{"compound": "trigonal strontium magnesium hydride Sr2MgH6", "space_group": "P-3m1", "method": "DFT-r2SCAN", "net spin moment [μB per atom]": 0.00}
{"compound": "PaZrI6", "space_group": "P-31m", "method": "r²SCAN+rVV10", "net spin moment [μB per atom]": 0.00}
{"compound": "monoclinic zinc aluminum chromium nitride Zn3AlCrN4", "space_group": "P2_1/c", "method": "r²SCAN+rVV10", "net spin moment [μB per atom]": 0.00}
{"compound": "α-FeNaO2", "method": "DFT-r2SCAN", "remark": "not the ground state", "net spin moment [μB per atom]": 1.25, "measured": "saturation moment per atom = 1.25 μB (in a saturating field, pulsed-field magnetization to 25 T)"}
{"compound": "orthorhombic TaMoCo intermetallic", "space_group": "Ima2", "method": "DFT-r2SCAN", "net spin moment [μB per atom]": 0.00}
{"compound": "rhombohedral Ni3TeO6", "space_group": "R3", "method": "r²SCAN+U", "net spin moment [μB per atom]": 0.00}
{"compound": "calcium ferrite-type Rh2NaO4", "method": "DFT-r2SCAN", "net spin moment [μB per atom]": 0.14}
{"compound": "Ba3LaInP4", "space_group": "P-43n", "method": "DFT-HSE06", "net spin moment [μB per atom]": 0.00}
{"compound": "NaSmTe2", "space_group": "R-3m", "method": "DFT-r2SCAN", "net spin moment [μB per atom]": 1.28}
{"compound": "monoclinic rubidium molybdenum chloride RbMoCl6", "space_group": "Cm", "method": "r²SCAN+U+rVV10", "net spin moment [μB per atom]": 0.00}
{"compound": "cubic strontium iridium oxide Sr5Ir6O18", "space_group": "Im-3", "method": "DFT-r2SCAN", "net spin moment [μB per atom]": 0.00}
{"compound": "monoclinic vanadium tungsten oxide VWO4", "space_group": "C2/m", "method": "r²SCAN+U", "net spin moment [μB per atom]": 0.00}
{"compound": "monoclinic cesium scandium neptunium sulfide Cs3Sc2NpS6", "space_group": "C2/m", "method": "r²SCAN+rVV10", "net spin moment [μB per atom]": 0.00}
{"compound": "rhombohedral protactinium molybdenum sulfide PaMo6S8", "space_group": "R-3", "method": "DFT-r2SCAN", "net spin moment [μB per atom]": 0.07}
{"compound": "tetragonal Ga2Ca5HI", "space_group": "I4/mcm", "method": "DFT-PBEsol", "net spin moment [μB per atom]": 0.00}
{"compound": "monoclinic lanthanum cobalt platinum oxide La2CoPtO6", "space_group": "P2_1/c", "method": "r²SCAN+U", "net spin moment [μB per atom]": 0.00}